First-principles data

When Tl₂HgSnTe₄ in I-42m, no. 121 is calculated with r²SCAN+rVV10 (remark: without LO-TO splitting), the top zone-centre optical mode is 186 cm^-1.
We ran DFT-r2SCAN on Li₃NbO₄ in Pmn2₁, no. 31 (remark: without LO-TO splitting) and found that its top zone-centre optical mode is 826 cm^-1.
When D022 TiAl₃ (under biaxial strain of +1.5% in the (001) plane) is calculated with SevenNet-l3i5 (machine-learned potential) (remark: without LO-TO splitting), the top zone-centre optical mode is 301 cm^-1.
We ran DFT-PBEsol on SrGe₄ in I4/mmm, no. 139 (remark: without LO-TO splitting) and found that its top zone-centre optical mode is 190 cm^-1.
We ran DFT-PBEsol on YVO₄ in I4₁/amd, no. 141 (remark: without LO-TO splitting) and found that its top zone-centre optical mode is 899 cm^-1. Experiment gives it a highest zone-centre phonon of 892 cm⁻¹ (Raman scattering).
When ordered MoAs₀.₅P₀.₅ in P-6m2, no. 187 is calculated with PET-OMAD-S (machine-learned potential) (remark: without LO-TO splitting), the top zone-centre optical mode is 416 cm^-1.
We ran DFT-PBEsol on KI in Fm-3m, no. 225 (remark: without LO-TO splitting) and found that its top zone-centre optical mode is 99 cm^-1. As measured, KI (Fm-3m) has a highest zone-centre phonon of 101 cm⁻¹ (film, far-infrared transmission).
We ran DFT-PBEsol on dolomite CaMgC₂O₆ in R-3, no. 148 (remark: without LO-TO splitting) and found that its top zone-centre optical mode is 1442 cm^-1. In the lab, it shows a highest zone-centre phonon of 1441 cm⁻¹ (295 K, Raman).
When InAl2P2As in I-4m2 is calculated with DFT-PBEsol (remark: without LO-TO splitting), the top zone-centre optical mode is 418 cm^-1.
When Ta₂Re₃ in R-3m, no. 166 is calculated with DFT-r2SCAN (remark: without LO-TO splitting), the top zone-centre optical mode is 201 cm^-1.
When Ba₂HfO₄ in I4/mmm, no. 139 is calculated with DFT-PBEsol (remark: without LO-TO splitting), the top zone-centre optical mode is 545 cm^-1.
When VZn3 in Pm-3m is calculated with DFT (LDA) (remark: without LO-TO splitting), the top zone-centre optical mode is 288 cm^-1.
When YScAlN3 in P3m1 is calculated with PET-MAD-S 1.6 (machine-learned potential) (remark: without LO-TO splitting), the top zone-centre optical mode is 705 cm^-1.
When TaMoC₂ in P-3m1, no. 164 is calculated with DFT-PBE (remark: without LO-TO splitting), the top zone-centre optical mode is 641 cm^-1.
When CaMg₂Sb₂ in P-3m1, no. 164 (under biaxial strain of +0.5% in the (0001) plane) is calculated with DFT-PBEsol (remark: without LO-TO splitting), the top zone-centre optical mode is 243 cm^-1.
When rocksalt BaO is calculated with DFT-PBEsol (remark: without LO-TO splitting), the top zone-centre optical mode is 78 cm^-1. In experiments on BaO (Fm-3m), the highest zone-centre phonon is 146 cm⁻¹ (infrared TO mode).
When AlNbV₂O₉ in C2/m, no. 12 is calculated with DFT-r2SCAN (remark: without LO-TO splitting), the top zone-centre optical mode is 1040 cm^-1.
We ran DFT-PBEsol on Cu2O in Pn-3m (remark: without LO-TO splitting) and found that its top zone-centre optical mode is 654 cm^-1. Experimentally, Cu2O (Pn-3m) has a highest zone-centre phonon of 79 meV, or 637 cm⁻¹ (Γ4- (Γ15-) mode).
We ran PET-OMat-S (machine-learned potential) on RhPtRuAl₃ in P4mm, no. 99 (remark: without LO-TO splitting) and found that its top zone-centre optical mode is 382 cm^-1.
When ordered Ga₀.₅Al₀.₅As in R-3m, no. 166 is calculated with DFT-PBEsol (remark: without LO-TO splitting), the top zone-centre optical mode is 234 cm^-1.
When pyrite-type PtSb₂ in Pa-3, no. 205 is calculated with PET-OMAD-S (machine-learned potential) (remark: without LO-TO splitting), the top zone-centre optical mode is 189 cm^-1. As measured, it has a highest zone-centre phonon of 202 cm⁻¹ (single crystal, 295 K, far-infrared reflectivity).
When CoCuAl₂ in Fm-3m, no. 225 is calculated with DFT (LDA) (remark: without LO-TO splitting), the top zone-centre optical mode is 339 cm^-1.
We ran PBEsol+D3 on CaSe₂ in I4/mmm, no. 139 (+3% strain along [001], no Poisson relaxation) (remark: without LO-TO splitting) and found that its top zone-centre optical mode is 226 cm^-1.
We ran DFT-r2SCAN on alpha-CdSO₄ (remark: without LO-TO splitting) and found that its top zone-centre optical mode is 1139 cm^-1.
We ran PET-OMAD-S (machine-learned potential) on hexagonal InN (remark: without LO-TO splitting) and found that its top zone-centre optical mode is 555 cm^-1. Experiment gives InN (F-43m) a highest zone-centre phonon of 457 cm⁻¹ (film, Raman scattering).
We ran DFT-r2SCAN on Ag₂CuAl in I-4m2, no. 119 (remark: without LO-TO splitting) and found that its top zone-centre optical mode is 229 cm^-1.
When CoPt in Pmma, no. 51 is calculated with MEAM (force field) (remark: without LO-TO splitting), the top zone-centre optical mode is 220 cm^-1.
When HfWAlC in P-6m2, no. 187 is calculated with DFT-PBEsol (remark: without LO-TO splitting), the top zone-centre optical mode is 674 cm^-1.
We ran GFN1-xTB (tight binding) on zinc-blende AlAs in F-43m (+4.5% uniaxial strain along [001], other dimensions held) (remark: without LO-TO splitting) and found that its top zone-centre optical mode is 310 cm^-1. When unstrained AlAs (zinc blende, F-43m) is measured, the highest zone-centre phonon is 363 cm⁻¹ (Raman).
When BaCuBr₃ in Cc, no. 9 is calculated with r²SCAN+rVV10 (remark: without LO-TO splitting), the top zone-centre optical mode is 236 cm^-1.
We ran DFT-PBEsol on HgZn₂S₃ in P3m1, no. 156 (remark: without LO-TO splitting) and found that its top zone-centre optical mode is 335 cm^-1.
When LiPtAl2 in Fm-3m (on the lattice of LiPtGa2) is calculated with PET-OMAD-S (machine-learned potential) (remark: without LO-TO splitting), the top zone-centre optical mode is 405 cm^-1.